Reported measurements

composition	cell volume (lab-measured) [Å³]
Ba3BiRu2O9 (C2/c, Z = 4, 293 K, diffraction)	901
SrCl2 (Fm-3m, 12 atoms per cell, diffraction)	339